| compound | symmetry | method | result | measured |
|---|---|---|---|---|
| HfTa10Nb3C7 | P3 | DFT (r2SCAN) | rigidity modulus 145 GPa; Young's modulus of elasticity 365 GPa | - |
| Ni₃Ti | R3̄m | DFT (PBEsol) | mean atomic volume 11.2 Å³ per atom | Ni3Ti (P63/mmc): volume 11.67 Å³/atom (diffraction) |
| RbBS₂ | R3̄c | DFT (r2SCAN) | r²SCAN bandgap excluding SOC 3.12 eV | - |
| low tridymite (silicon dioxide) | Cc | DFT (r2SCAN) | electron effective mass m* 0.56 m_0 | SiO2 (amorphous): electron mass 0.5 m_e (film, tunnelling effective mass, thermally grown thin oxide, Fowler-Nordheim tunnelling) |